Simulation summary

DFT-PBEsol run on Rb2PdOSe (space group Imm2), +1.8% shear strain between [010] and [001] finished: strain energy = 0.145 meV atom⁻¹, shear component of the stress tensor = 0.111 GPa
an estimate of Ce³⁺'s light (PBEsol ΔSCF and a learned potential's force constants, scaled to measurement) run on CaGdLuO4 (space group Pnma) finished: estimated Ce³⁺ 5d→4f emission energy = 2.23 eV
DFT-r2SCAN run on AgAlGeS4 (space group I-4) (remark: signs depend on the cell's orientation) finished: electronic part of the linear electro-optic coefficient r41 = 2.19 pm/V, electronic part of the linear electro-optic coefficient r63 = 2.20 pm/V, electronic part of the linear electro-optic coefficient r13 = -0.30 pm/V, electronic part of the linear electro-optic coefficient r51 = -0.30 pm/V
DFT-HSE06 run on thorium oxytelluride (space group P4/nmm) finished: computed band gap = 1.42 eV; vs measured: optical gap = 1.45 eV (at an unstated temperature, by optical absorption, on a single crystal)